Simulation summary

epsilon-TaN in P-62m by first-order quasi-harmonic phonons in HSE06 (with r2SCAN's k-mesh correction) -> orientationally averaged CLTE at room temperature calculated with HSE06 3.8 ×10⁻⁶ K⁻¹, mean linear thermal expansion coefficient from 300 to 1000 K calculated with HSE06 4.9 ×10⁻⁶ K⁻¹, HSE06 Grüneisen parameter γ at room temperature 1.46, HSE06 thermal pressure coefficient at room temperature 3.81 MPa/K, Reuss bound on the bulk modulus at room temperature calculated with the HSE06 hybrid functional 329.1 GPa, C_p(300 K) from HSE06 35.8 J/(mol K); vs measured: linear thermal expansion coefficient = 3.2 10⁻⁶/K (ε, hexagonal), bulk modulus = 288 GPa (powder, synchrotron X-ray diffraction in a diamond anvil cell), heat capacity = 41 J/(mol K) (ε, hexagonal)